{"formula": "K2PtCl6 (K2PtCl6 type, Fm-3m, Z = 4, X-ray diffraction)", "source": "measured", "unit-cell volume [Å³]": 928}
{"formula": "TaSbO4 (Pnna, Z = 4, diffraction)", "source": "measured", "unit-cell volume [Å³]": 321}
{"formula": "K3(MnO4)2 (hexagonal, Ba3(AsO4)2 type, R-3m, hexagonal axes, 39 atoms per cell, X-ray diffraction)", "source": "measured", "unit-cell volume [Å³]": 616}
{"formula": "Na3PS4 (tetragonal, P-421c, 16 atoms per cell)", "source": "measured", "unit-cell volume [Å³]": 342}
{"formula": "Na3Y3B4O12 (P63mc, Z = 2, 293 K, diffraction)", "source": "measured", "unit-cell volume [Å³]": 598}
{"formula": "Sm3GaFeS7 (P63, 24 atoms per cell, 293 K, diffraction)", "source": "measured", "unit-cell volume [Å³]": 506}
{"formula": "Ti3Al (D019, P63/mmc, Z = 2)", "source": "measured", "unit-cell volume [Å³]": 130}
{"formula": "CoAgO2 (R-3m, hexagonal axes, Z = 3, powder)", "source": "measured", "unit-cell volume [Å³]": 131}
{"formula": "YFe6Ge6 (Cmcm, 52 atoms per cell, single crystal, 250 K, single-crystal X-ray diffraction)", "source": "measured", "unit-cell volume [Å³]": 733}
{"formula": "C8H10O5 (P21, 46 atoms per cell, 123 K, diffraction)", "source": "measured", "unit-cell volume [Å³]": 403}
{"formula": "LiI (Fm-3m, Z = 4, 300 K)", "source": "measured", "unit-cell volume [Å³]": 217}
{"formula": "BaCo2P2O8 (P-3, 13 atoms per cell, diffraction)", "source": "measured", "unit-cell volume [Å³]": 195}
{"formula": "Ba(GeAs)2 (P42mc, Z = 4)", "source": "measured", "unit-cell volume [Å³]": 525}
{"formula": "CaTeO4 (Pna21, Z = 8, 293 K, diffraction)", "source": "measured", "unit-cell volume [Å³]": 810}
{"formula": "Mg3Sb2 (trigonal A-type rare earth oxide structure, P-3m1, 5 atoms per cell, powder XRD)", "source": "measured", "unit-cell volume [Å³]": 130}
{"formula": "ZrMo2 (C15 Laves, Fd-3m, 24 atoms per cell, polycrystal)", "source": "measured", "unit-cell volume [Å³]": 437}
{"formula": "ScNi2 (Fd-3m, 24 atoms per cell, diffraction)", "source": "measured", "unit-cell volume [Å³]": 329}
{"formula": "IrGe4 (P3121, 15 atoms per cell, 290 K, X-ray diffraction)", "source": "measured", "unit-cell volume [Å³]": 258}
{"formula": "YS (Fm-3m, 8 atoms per cell)", "source": "measured", "unit-cell volume [Å³]": 166}
{"formula": "CoHO2 (R-3m, hexagonal axes, 12 atoms per cell)", "source": "measured", "unit-cell volume [Å³]": 93}
{"formula": "CsAgSe4 (P212121, Z = 4, diffraction)", "source": "measured", "unit-cell volume [Å³]": 739}
{"formula": "Zr5Ga4 (Ti5Ga4 type, P63/mcm, Z = 2)", "source": "measured", "unit-cell volume [Å³]": 348}
{"formula": "Sc3AlC (perovskite, Pm-3m, 5 atoms per cell)", "source": "measured", "unit-cell volume [Å³]": 90}
{"formula": "SiB3 (Imma, Z = 16, 295 K, powder X-ray diffraction)", "source": "measured", "unit-cell volume [Å³]": 655}